Simulation summary

According to r2SCAN shifted to the HSE06 gap, trigonal Mn2OsC6N6 (P-31m, trigonal) has an onset of direct absorption at 1 per μm of 4.63 eV, a calculated onset above band gap of 0.40 eV, an onset of direct absorption at 10 per μm of 4.71 eV, a direct absorption at 589 nm of 0.00 per μm and an efficiency of an ideal solar cell 0.5 μm thick by direct absorption of 0.0 %. According to r2SCAN meta-GGA, tetragonal Mo3Nb2Hf (P4/mmm, tetragonal) has a shear modulus of 50.5 GPa, a Young's modulus of 140 GPa, a Poisson ratio of 0.38, a density of 10.5 g/cm³, a hydrostatic bulk modulus of 198 GPa and a universal anisotropy index of 0.95. Experimentally, COSCl2 (P21/c) has a volume of 22.16 Å³/atom (130 K, diffraction). At the r2SCAN+rVV10 level, monoclinic COSCl2 (P2_1/c, monoclinic) shows a volume of 21 Å³/atom. According to r2SCAN meta-GGA, orthorhombic VThB2 (Pnma, orthorhombic) has a shear modulus of 84 GPa and a Young's modulus of 207 GPa.